Ba2ZnF6 in I4/mmm; hybrid DFT (HSE06); calculated smallest direct gap 8.12 eV
NiCo(TeO3)2 in C2, no. 5; hybrid DFT (HSE06); calculated smallest direct gap 4.12 eV; calculated band gap in the presence of spin-orbit coupling 3.68 eV
Ba2Si3O8 in P2_1/c, no. 14; hybrid DFT (HSE06); calculated smallest direct gap 6.30 eV
SrMgAmRuO6 in Pc; DFT (r2SCAN); calculated smallest direct gap 0.28 eV; calculated band gap in the presence of spin-orbit coupling 0.15 eV
C30H39N3O7 in P1; r2SCAN+rVV10; calculated smallest direct gap 4.31 eV
TlSnVF6 in P1, no. 1; hybrid DFT (HSE06); calculated smallest direct gap 3.58 eV; calculated band gap in the presence of spin-orbit coupling 3.47 eV
CuGePS in R3m, no. 160; hybrid DFT (HSE06); calculated smallest direct gap 0.70 eV; calculated band gap in the presence of spin-orbit coupling 0.63 eV; calculated SOC-corrected minimum direct gap 0.69 eV
RbFeSiO4 in I-4; r2SCAN+U; calculated smallest direct gap 3.39 eV
AcCd3P3 in P6_3/mmc, no. 194; r2SCAN+rVV10; calculated smallest direct gap 0.93 eV; calculated band gap in the presence of spin-orbit coupling 0.80 eV
SeO2 in Pna2_1, no. 33; hybrid DFT (HSE06); calculated smallest direct gap 4.43 eV; calculated band gap in the presence of spin-orbit coupling 4.22 eV
LiTl3O2 in C2/m; hybrid DFT (HSE06); calculated smallest direct gap 1.52 eV
Bi2S6O21 in P-1, no. 2; r2SCAN+rVV10; calculated smallest direct gap 5.00 eV; calculated band gap in the presence of spin-orbit coupling 3.86 eV
La3NpP2N8 in P-3m1, no. 164; hybrid DFT (HSE06); calculated smallest direct gap 1.96 eV
C9H14Br4 in P-1, no. 2; hybrid DFT (HSE06); calculated smallest direct gap 4.68 eV; calculated band gap in the presence of spin-orbit coupling 4.59 eV
K2NiCl3F in Immm, no. 71; hybrid DFT (HSE06); calculated smallest direct gap 4.87 eV
Mn4Ta2O9 in Cc, no. 9; hybrid DFT (HSE06); calculated smallest direct gap 4.07 eV; calculated band gap in the presence of spin-orbit coupling 3.92 eV [lab value: Mn4Ta2O9 (P-3c1): band gap 3.5 eV (powder, UV-vis diffuse reflectance)]